Simulation summary

A Sb_Ta center in TaMoSi2C4 [P3m1] (1 in 4) was studied in PBEsol, where its a equals 3.142 Å, its unit-cell parameter c equals 11.03 Å, its average nearest-neighbor distance at the 4-coordinate dopant site equals 2.098 Å and its ΔV_atom/V_atom equals 0.686 %.
Within r²SCAN, RbLiPdF6 [P312] is found to have an a of 5.204 Å, a unit-cell parameter c of 6.208 Å, a D_calc of 3.568 g/cm3 and a mean nearest-neighbor separation of 2.027 Å.
ZrMo2O8 [Pmn21] was studied in r²SCAN, where its a equals 5.908 Å, its b lattice parameter equals 7.341 Å, its unit-cell parameter c equals 9.195 Å, its D_calc equals 3.423 g/cm3, its mean nearest-neighbor separation equals 1.782 Å and its shortest Zr–X distance (X in the first shell) equals 2.051 Å. Experiment gives it a = 5.879, b = 7.329, c = 9.13 Å (295 K, powder X-ray diffraction, on the paper's own axes). Experiment gives ZrMo2O8 (monoclinic, C2/c) a density of 4.771 g/cm³ (powder, X-ray density, X-ray diffraction).
CdHgZn2S4 [R3m] was studied in HSE06, where its a equals 3.994 Å, its unit-cell parameter c equals 39.53 Å, its D_calc equals 5.217 g/cm3, its mean nearest-neighbor separation equals 2.415 Å, its shortest Hg–X distance (X in the first shell) equals 2.521 Å and its distance from mercury to the furthest atom in its first coordination sphere equals 2.525 Å.
MgZr6Bi2 [P-62m] was studied in r²SCAN, where its a equals 7.826 Å, its unit-cell parameter c equals 3.993 Å, its D_calc equals 7.760 g/cm3, its mean nearest-neighbor separation equals 2.937 Å and its separation of the closest pair of atoms equals 2.769 Å.
Within r²SCAN+D3(BJ), 1T''-VTe2 [C2/m] (+2% biaxial strain in the (010) plane) is found to have an a of 14.59 Å, a b lattice parameter of 3.548 Å, a unit-cell parameter c of 9.309 Å, a D_calc of 6.771 g/cm3, a mean nearest-neighbor separation of 2.626 Å and a shortest V–X distance (X in the first shell) of 2.556 Å.
hP12-WB2 was studied in r²SCANh, where its a equals 3.010 Å and its unit-cell parameter c equals 13.886 Å. In the lab, it shows a = 2.981 Å (powder, 300 K, X-ray diffraction).
Within r²SCAN, InAlN2 [I-42d] (-0.5% uniaxial strain along [001]) is found to have an a of 4.717 Å, a unit-cell parameter c of 9.137 Å, a D_calc of 5.547 g/cm3, a mean nearest-neighbor separation of 1.963 Å, a shortest In–X distance (X in the first shell) of 2.165 Å and a distance from indium to the furthest atom in its first coordination sphere of 2.165 Å.